DFT results

## V2W4C3N3 (space group P3m1)
HSE06 results
calculated Eg: 0.0 eV

## W5Mo (space group C2/m), +2.4% biaxial strain in the (100) plane
r²SCAN results
distance from Mo to its farthest first-shell neighbor: 2.776 angstrom
(100) out-of-plane strain: -1.561 %

## AuSb (space group No. 11)
HSE12s results
calculated Eg: 0.0 eV

## Cl₃Cu₅S₂ (space group No. 5), (211) surface plane
r²SCAN results
γ_surf: 0.2 J/m^2

## BaGa₇ (space group No. 12)
r²SCAN results
plasma frequency: 4.63 eV
r.m.s. Fermi speed: 8.34 ×10⁵ m/s
interconnect figure of merit ρλ: 20.8 ×10⁻¹⁶ Ω m²
lowest free-carrier plasma energy: 3.59 eV
ωp,max: 6.19 eV
resistivity scaling figure of merit ρλ for the best axis: 13.0 ×10⁻¹⁶ Ω m²

## CoGe₃Y₂ (space group No. 25)
r²SCAN results
NN Co–Ge separation: 2.28 angstrom
dNN(Ge–Ge): 2.48 angstrom
NN Y–Co separation: 2.95 angstrom
NN Y–Ge separation: 2.98 angstrom

## AuSc₃Si₃ (space group No. 12)
r²SCAN results
Fermi-level density of states: 0.45 per eV per atom

## BaCu₇K₃S₆ (space group No. 12), at 300 kelvin
r²SCAN results
frequency below which phonons contribute 50% of κL: 32 cm-1
frequency below which phonons contribute 90% of κL: 80 cm-1

## C₃Nb₂Ta (space group No. 187)
HSE06 results
mean density of states in a window of roughly ±0.4 eV centred on EF: 0.600 states/eV per atom

## orthorhombic SiS2 (space group Ibam), -1% uniaxial strain along [001]
r²SCAN+D3(BJ) results
elastic strain energy: 1.078 meV/atom
axial stress under uniaxial loading (tensile positive): -1.352 GPa

## cubic Laves phase Co₂Zr
r²SCAN + spin-orbit coupling results
Zr orbital magnetic moment (spin quantization axis along a): -0.015 μ_B
Co orbital magnetic moment (spin quantization axis along a): 0.072 μ_B

## ordered Ge₀.₁₂₅Si₀.₈₇₅ (space group No. 215)
r²SCAN with HSE06 band edges results
p-type doping limit above the VBM: -1.45 eV
depth of the n-type pinning level below EC: -1.45 eV

## marcasite-type ruthenium diarsenide, based on the r2SCAN crystal structure
HISS results
calculated Eg: 1.2 eV
experiment: band gap 0.8 eV (powder, 300 K, optical reflectance)

## Ge₆La₃N₁₁ (space group No. 100)
HSE06 results
high-frequency dielectric constant: 5.22
index of refraction: 2.28
birefringence magnitude: 0.045
reflectance R (hν < Eg): 0.153
electronic dipole polarizability: 39.6 Å³ per formula unit

## monolayer W₀.₇₅Mo₀.₂₅S₂ stacked on monolayer HfSe₂
r²SCAN+rVV10 with HSE06 band edges results
remark: this method failed a lab check: barrier for holes
VBO (HfSe2 relative to W0.75Mo0.25S2): 0.096 eV

## orthorhombic magnesium germanium nitride (space group No. 33), cadmium-on-magnesium substitution (CdMg), Cd doping level: 12.5%
HSE06 results
calculated largest energy gap near the Fermi level: 3.850 eV
calculated energy separation between the highest filled and lowest empty states: 3.850 eV
experiment: MgGeN2 (Pna21): band gap 4.28 eV (film, optical transmittance)